Calculated properties

| Compound | Symmetry | Case | Method | Remark | Result | observed |
|---|---|---|---|---|---|---|
| A-lanthanum oxide | - | La vacancy defect complexed with substitutional Zr on the La site | DFT-HSE06 | the host may rearrange around Zr_La–v_La(-4); Zr_La–v_La(-4) may not be converged | binding energy (positive if they attract) (Fermi level at the conduction band's bottom) 0.04 eV | - |
| strontium pyroniobate | Cmcm, orthorhombic | p-type transport | HSE06 with spin–orbit coupling | - | Seebeck coefficient at 600 K (doping 1e+18 per cm³) 782 μV/K; Seebeck coefficient at 600 K (doping 1e+19 per cm³) 583 μV/K; Seebeck coefficient at 600 K (doping 1e+20 per cm³) 385 μV/K; Seebeck coefficient at 600 K (doping 1e+21 per cm³) 190 μV/K | - |
| Y4Te3S4 | C2/m, monoclinic | - | r²SCAN with spin–orbit coupling | - | undoped Seebeck coefficient (900 K) -692 μV/K | - |
| SrSn(010) on hexagonal CdSe(10-10) | - | - | r²SCAN+rVV10 with HSE06 band edges | this method failed a lab check: a barrier's change between two metals on one substrate | electron barrier -0.36 eV; hole barrier 1.82 eV | - |
| BiLuO2 | R-3m, rhombohedral | - | HSE06 with spin–orbit coupling | - | undoped conductivity over relaxation time (300 K) 580 ×10¹⁸ per Ω m s; undoped conductivity over relaxation time (600 K) 580 ×10¹⁸ per Ω m s; undoped conductivity over relaxation time (900 K) 580 ×10¹⁸ per Ω m s | - |
| 1T-silicon ditelluride | - | uniaxial ε_[11-20] = +2%, ε⊥ = 0 | HSE06+D3(BJ) | - | mean Fermi velocity 5.000 10⁵ m/s; energy relative to the unstrained cell 2.432 meV/atom; uniaxial stress, positive in tension 1.722 GPa | - |
| P-6m2 InSe(0001) on Fd-3m C(110) | - | - | r²SCAN+rVV10 | - | shortest distance across 3.17 Å | - |
| NiFe | C2/m, monoclinic | - | DFT-r2SCAN | - | volume 11.2 Å³ per atom | NiFe (P4/mmm): volume = 11.49 Å³/atom (diffraction) |
| Ag3Co6Ru | P3m1, trigonal | - | MACE-MPA-0 (machine-learned potential) | - | volume 13.5 Å³ per atom | - |
| PdNiZr4 | Cmmm, orthorhombic | - | DFT-r2SCAN | - | states at the Fermi level 0.69 per eV per atom | - |
| monoclinic hafnium oxide | - | substitutional Ti on the Hf site complexed with substitutional Al on the Hf site | DFT-HSE06 | the host may rearrange around Al_Hf–Ti_Hf(+1); shallow levels aren't counted | highest stable charge 1 e | - |
| Zn4Pd4CaBa | Cmmm, orthorhombic | - | DFT-PBEsol | - | bulk modulus 80 GPa | - |
| Pa3LiO8 | Pm-3m, cubic | - | HSE06, of the electrons alone, at long wavelengths | - | birefringence 0.000; refractive index 2.202 | - |
| Sn7Rh12Ca2 | P-6, hexagonal | - | DFT-r2SCAN | - | energy of formation -0.47 eV per atom | - |
| CrB-type tungsten monoboride | - | uniaxial strain ε = -1.2% along [010] | DFT-r2SCAN | - | lowest optical phonon at the zone centre (negative if imaginary) 159.9 cm⁻¹ | - |
| Rb2CsAsF6 | P21/c, monoclinic | - | DFT-r2SCAN | - | electrons per atom (filled shells, As 4p) 1.2; band centre from the valence band top (filled shells, As 4p) -5.19 eV; electrons per atom (filled shells, F 2p) 5.7; band centre from the valence band top (filled shells, F 2p) -3.43 eV | - |
| Na2Ga2GeSe6 | Fdd2 | - | r²SCAN+rVV10 | - | energy above hull 0.0 meV/atom; cohesive energy 3.43 eV/atom; density 4.14 g/cm³ | density = 4.133 g/cm³ (orthorhombic, single crystal, calculated from X-ray cell) |
| C15H12CdN4O4 | P-1, triclinic | - | r²SCAN+rVV10 | - | mean Bader basin volume (Cd) 15.3 Å³; mean Bader basin volume (C) 9.8 Å³; mean Bader basin volume (O) 16.1 Å³; mean Bader basin volume (N) 12.5 Å³; mean Bader basin volume (H) 5.7 Å³ | - |
| silicon tetrabromide | I-43m, cubic | at 0.5 GPa | DFT-r2SCAN | - | hole mass (harmonic mean over directions) 1.582 m_e | - |
| witherite (BaCO3) | Pnma | electrons | r²SCAN with spin–orbit coupling | - | highest power factor over relaxation time (600 K) 11 ×10¹⁰ W/(m K² s); highest power factor over relaxation time (900 K) 19 ×10¹⁰ W/(m K² s) | - |
| ZrCaN2 | R-3m, rhombohedral | - | strained cells' stresses (r²SCAN) | - | longitudinal modulus, as AMSET was given it 353 GPa | - |
| Cu2IrLa4Si3HCl | P3m1, trigonal | - | DFT-r2SCAN | - | density 6.49 g/cm³; energy above competing phases 20 meV/atom; cohesive energy 5.03 eV/atom; states at Fermi level 0.38 per eV per atom | - |
| BiCuS2 | R-3m | - | r²SCAN+rVV10 | - | nearest neighbours (Cu–S) 2.10 Å; nearest neighbours (Bi–S) 2.82 Å | - |
| Ti2Ba2O5 | Pmmm, orthorhombic | - | r²SCAN+U | - | daylight through a 10 nm film 86 %; width of hyperbolic range 0.23 eV; mean interband ε2 from 800 to 2500 nm 2.4 | - |